DFT (r2SCAN) predicts that Ge4 Ni1 Rh3 (Pm) (remark: metallic, and in good metals electrons carry most of the heat) has a ratio of bulk to shear moduli (K/G) of 2.19, a compressional wave velocity of 5.41 km s⁻¹, a vt of 2.88 km s⁻¹, a vm of 3.22 km s⁻¹, a T_Debye of 391 K and a minimum lattice thermal conductivity κ_min of 1.0 W/(m·K).
DFT (r2SCAN) gives Cu2 Ni5 V1 (I4/mmm) (remark: metallic, and in good metals electrons carry most of the heat) a ratio of bulk to shear moduli (K/G) of 2.36, a compressional wave velocity of 6.09 km s⁻¹, a vt of 3.17 km s⁻¹, a vm of 3.54 km s⁻¹, a T_Debye of 476 K and a minimum lattice thermal conductivity κ_min of 1.4 W/(m·K).
DFT (r2SCAN) gives BaNd2PdO5 (P4/mbm) a ratio of bulk to shear moduli (K/G) of 2.22, a compressional wave velocity of 5.35 km s⁻¹, a vt of 2.84 km s⁻¹, a vm of 3.17 km s⁻¹, a T_Debye of 382 K and a minimum lattice thermal conductivity κ_min of 1.0 W/(m·K).
DFT (r2SCAN) gives Al1 Ni2 V1 (P4/mmm) (remark: metallic, and in good metals electrons carry most of the heat) a ratio of bulk to shear moduli (K/G) of 1.81, a compressional wave velocity of 6.90 km s⁻¹, a vt of 3.89 km s⁻¹, a vm of 4.33 km s⁻¹, a T_Debye of 563 K and a minimum lattice thermal conductivity κ_min of 1.6 W/(m·K). In experiments on Al1 Ni2 V1 (Fm-3m), the Debye temperature is 358 K (calorimetric, low-temperature specific heat).
DFT (r2SCAN) gives ZrCu6Si2 (P4/mmm) (remark: metallic, and in good metals electrons carry most of the heat) a ratio of bulk to shear moduli (K/G) of 2.81, a compressional wave velocity of 5.56 km s⁻¹, a vt of 2.73 km s⁻¹, a vm of 3.06 km s⁻¹, a T_Debye of 388 K and a minimum lattice thermal conductivity κ_min of 1.1 W/(m·K).
r2SCAN+rVV10 predicts that K1 Te2 Zr1 (R3m) (remark: metallic, and in good metals electrons carry most of the heat) has a ratio of bulk to shear moduli (K/G) of 1.68, a compressional wave velocity of 3.53 km s⁻¹, a vt of 2.04 km s⁻¹, a vm of 2.26 km s⁻¹, a T_Debye of 214 K and a minimum lattice thermal conductivity κ_min of 0.43 W/(m·K).
r2SCAN+rVV10 gives Mg1 Mn3 Te4 (P-4m2) a ratio of bulk to shear moduli (K/G) of 3.44, a compressional wave velocity of 3.53 km s⁻¹, a vt of 1.61 km s⁻¹, a vm of 1.82 km s⁻¹, a T_Debye of 172 K and a minimum lattice thermal conductivity κ_min of 0.38 W/(m·K).
DFT (r2SCAN) predicts that B6 F1 Li1 O9 (Pna21) has a ratio of bulk to shear moduli (K/G) of 1.58, a compressional wave velocity of 5.27 km s⁻¹, a vt of 3.09 km s⁻¹, a vm of 3.43 km s⁻¹, a T_Debye of 468 K and a minimum lattice thermal conductivity κ_min of 1.3 W/(m·K).
DFT (r2SCAN) predicts that Cu2ScAlO4 (P-3m1) has a ratio of bulk to shear moduli (K/G) of 2.72, a compressional wave velocity of 7.11 km s⁻¹, a vt of 3.53 km s⁻¹, a vm of 3.96 km s⁻¹, a T_Debye of 526 K and a minimum lattice thermal conductivity κ_min of 1.6 W/(m·K).
r2SCAN+rVV10 predicts that Tl2ZnSnTe4 (I-42m) has a ratio of bulk to shear moduli (K/G) of 1.75, a compressional wave velocity of 2.61 km s⁻¹, a vt of 1.49 km s⁻¹, a vm of 1.65 km s⁻¹, a T_Debye of 156 K and a minimum lattice thermal conductivity κ_min of 0.31 W/(m·K).
DFT (r2SCAN) gives Pd4 W1 (R-3m) (remark: metallic, and in good metals electrons carry most of the heat) a ratio of bulk to shear moduli (K/G) of 6.90, a compressional wave velocity of 4.31 km s⁻¹, a vt of 1.50 km s⁻¹, a vm of 1.71 km s⁻¹, a T_Debye of 206 K and a minimum lattice thermal conductivity κ_min of 0.67 W/(m·K).
DFT (r2SCAN) gives Mg5 Sn3 (Cmmm) (remark: metallic, and in good metals electrons carry most of the heat) a ratio of bulk to shear moduli (K/G) of 3.41, a compressional wave velocity of 3.67 km s⁻¹, a vt of 1.69 km s⁻¹, a vm of 1.90 km s⁻¹, a T_Debye of 197 K and a minimum lattice thermal conductivity κ_min of 0.48 W/(m·K).
r2SCAN+rVV10 gives Ce1 H2 O6 P2 (P-3m1) a ratio of bulk to shear moduli (K/G) of 2.06, a compressional wave velocity of 4.17 km s⁻¹, a vt of 2.26 km s⁻¹, a vm of 2.53 km s⁻¹, a T_Debye of 316 K and a minimum lattice thermal conductivity κ_min of 0.85 W/(m·K).
DFT (r2SCAN) predicts that Ba2 N3 V1 (Cmce) has a ratio of bulk to shear moduli (K/G) of 2.40, a compressional wave velocity of 4.76 km s⁻¹, a vt of 2.47 km s⁻¹, a vm of 2.76 km s⁻¹, a T_Debye of 311 K and a minimum lattice thermal conductivity κ_min of 0.77 W/(m·K).
DFT (r2SCAN) predicts that Ir3 Rh1 (I4/mmm) (remark: metallic, and in good metals electrons carry most of the heat) has a ratio of bulk to shear moduli (K/G) of 1.61, a compressional wave velocity of 5.70 km s⁻¹, a vt of 3.32 km s⁻¹, a vm of 3.68 km s⁻¹, a T_Debye of 454 K and a minimum lattice thermal conductivity κ_min of 1.2 W/(m·K).